[r²SCAN] Al3Ni2La (Cmcm, orthorhombic): volume = 16.8 Å³/atom; vs experimental value: volume 17.06 Å³/atom (diffraction)
[optPBE-vdW] ZnNb2Hf2 (I4/mmm, tetragonal): volume = 19.0 Å³/atom
[r2SCAN+rVV10] C5H9NO5Rh (P-1, triclinic): volume = 9.4 Å³/atom; vs experimental value: volume 9.78 Å³/atom (diffraction)
[r²SCAN] AuHo2 (Pnma, orthorhombic): volume = 25.4 Å³/atom; vs experimental value: volume 25.34 Å³/atom (diffraction)
[r²SCAN] Au2Pd3V (Cmmm, orthorhombic): volume = 15.6 Å³/atom
[PBEsol] SrBaTe2O6 (R-3, rhombohedral): volume = 19.0 Å³/atom
[r²SCAN] RbAg2PS4 (I-42m): volume = 23.4 Å³/atom
[r2SCAN+rVV10] Au2SiTe3 (Imm2, orthorhombic): volume = 29.1 Å³/atom
[PET-OMat-S (machine-learned potential)] Al4CuPt3 (Pmmm, orthorhombic): volume = 14.4 Å³/atom
[r²SCAN] RhTaSi (P2_1/m, monoclinic): volume = 14.5 Å³/atom; vs experimental value: RhTaSi (Pnma): volume 14.51 Å³/atom (diffraction)
[r²SCAN] Ti4Mn4Al (I4mm): volume = 14.1 Å³/atom
[PET-MAD-S 1.6+D3(BJ) (machine-learned potential)] AlHg2LiSe4 (I-4, tetragonal), +3% biaxial strain in the (110) plane: volume = 26.6 Å³/atom
[PBEsol] ZnSc2S (Cmcm, orthorhombic): volume = 18.0 Å³/atom
[r²SCAN] alumina (P2_1/m, monoclinic): volume = 10.2 Å³/atom; vs experimental value: Al2O3 (R-3c): volume 8.47 Å³/atom (300 K, diffraction)
[vdW-DF-cx] 1T'-tantalum ditelluride (C2/m, monoclinic): volume = 25.7 Å³/atom; vs experimental value: volume 26.32 Å³/atom (diffraction)
[HSE06] Co9TiTa2 (P-3m1, trigonal), -3% biaxial strain in the (0001) plane: volume = 10.9 Å³/atom
[TPSS] K2ClBr (P4/mmm, tetragonal): volume = 35.9 Å³/atom
[r²SCAN] SnSi4C5 (Imm2, orthorhombic): volume = 11.3 Å³/atom
[HSEsol+SOC] In4NAs2Sb (I-4): volume = 25.1 Å³/atom
[r²SCAN] Ga2Ni15FeSb2 (R-3m, rhombohedral): volume = 11.6 Å³/atom
[r²SCAN] PtRhMg6 (I4/mmm, tetragonal): volume = 18.6 Å³/atom
[PBEsol] Co4Ag (I4/m, tetragonal), +1.5% biaxial strain in the (001) plane: volume = 11.7 Å³/atom
[r²SCAN] Ni2AlGe3 (C2221): volume = 14.3 Å³/atom
[r²SCAN] AlY3Te6 (R-3, rhombohedral), at 4 GPa: volume = 29.9 Å³/atom
[MACE-MPA-0 (machine-learned potential)] Nb3Ta3Li2O16 (C2, monoclinic): volume = 12.0 Å³/atom
[r²SCAN] Ni14TiSb (P4/mmm, tetragonal): volume = 11.3 Å³/atom
[r²SCAN] Fe2YSi3 (Cmcm, orthorhombic): volume = 14.5 Å³/atom
[r²SCAN] Cd3Cs2S4 (C222, orthorhombic): volume = 29.9 Å³/atom
[PBEsol] RhMg2 (I4/mcm, tetragonal): volume = 18.3 Å³/atom
[vdW-DF2] ScAuBrI3 (P1, triclinic): volume = 44.1 Å³/atom
[r²SCAN] MnSrSi (P4/nmm, tetragonal): volume = 23.5 Å³/atom
[r²SCAN] RuRbS2 (C2/c, monoclinic): volume = 26.2 Å³/atom